DFT results

| Formula | Space group | System | Theory | Result | experiment |
|---|---|---|---|---|---|
| CaO2 | No. 71 | - | LDA | ε(0) 9.2 | - |
| Sn2Pd2Ce | No. 11 | - | r²SCAN | cell volume per atom 22.5 A^3/atom | - |
| MnNi2GeO6 | No. 146 | - | r2SCAN+U | bulk elastic modulus 219 GPa | - |
| Cd4GeSe6 | No. 9 | - | r2SCAN+rVV10 | cell volume per atom 26.4 A^3/atom | volume 26.27 Å³/atom (293 K, diffraction) |
| Pd6Cd2H | Fm-3m | (331) surface | r²SCAN | E_surf 1.36 J m⁻² | - |
| wurtzite-derived Zn2PN3 (100) covered by hexagonal AlN (11-20) | - | - | r2SCAN+rVV10 with HSE06 band edges | valence band offset E_v(AlN) − E_v(Zn2PN3) -0.118 eV; conduction band offset E_c(AlN) − E_c(Zn2PN3) 1.31 eV | - |
| Al9Ag2Ba3 | No. 71 | - | r²SCAN | elastic stiffness C44 46.5 GPa; elastic stiffness C55 32.3 GPa; elastic stiffness C66 53.9 GPa | - |
| BaCd3Se4 | P63/mmc | - | HSE06 | theoretical direct gap E_g,dir 1.393 eV | - |